First-principles data

compound; symmetry; system; expt.; theory; mean atomic volume [Å³/atom]
RbBe4As2P; C2/m; -; -; r2SCAN; 17.3
Mg5Au3; Cmmm; -; -; HSE06; 18.5
Ti3Ru2Fe; P4/mmm; -; -; r2SCAN; 13.9
Al2AsSb; Pmn2_1; at 4.5 GPa; -; PBEsol; 24.3
Mg5CuAu6; Immm; -; -; r2SCAN; 16.9
NaPb2MoF8; P2/m; -; -; r²SCAN+U; 15.7
V4MoC4; I4/m; -; -; HSE06; 9.8
Y4B3; P-3m1; -; -; r2SCAN; 19.1
Na2SiO3; Cmc21; -; volume = 12.58 Å³/atom (diffraction); HSE06; 12.9
h-ZrRuP; P-62m; -; -; PBEsol; 14.9
Hf2Ni6Ga; P-3m1; -; -; r2SCAN; 13.1
ZrPd6Au2; P4_2/mnm; -; -; r2SCAN; 16.0
CdMg3STe3; R3m; -; -; HSE06; 31.1
GaS; R-3m; -; GaS (P63/mmc): volume = 21.57 Å³/atom (diffraction); HSE06+D3; 20.9
Hf2CO2; P21/m; -; -; r²SCAN+rVV10; 11.8
La2NSF; C2/m; -; -; PET-MAD-S 1.6 (machine-learned potential); 21.6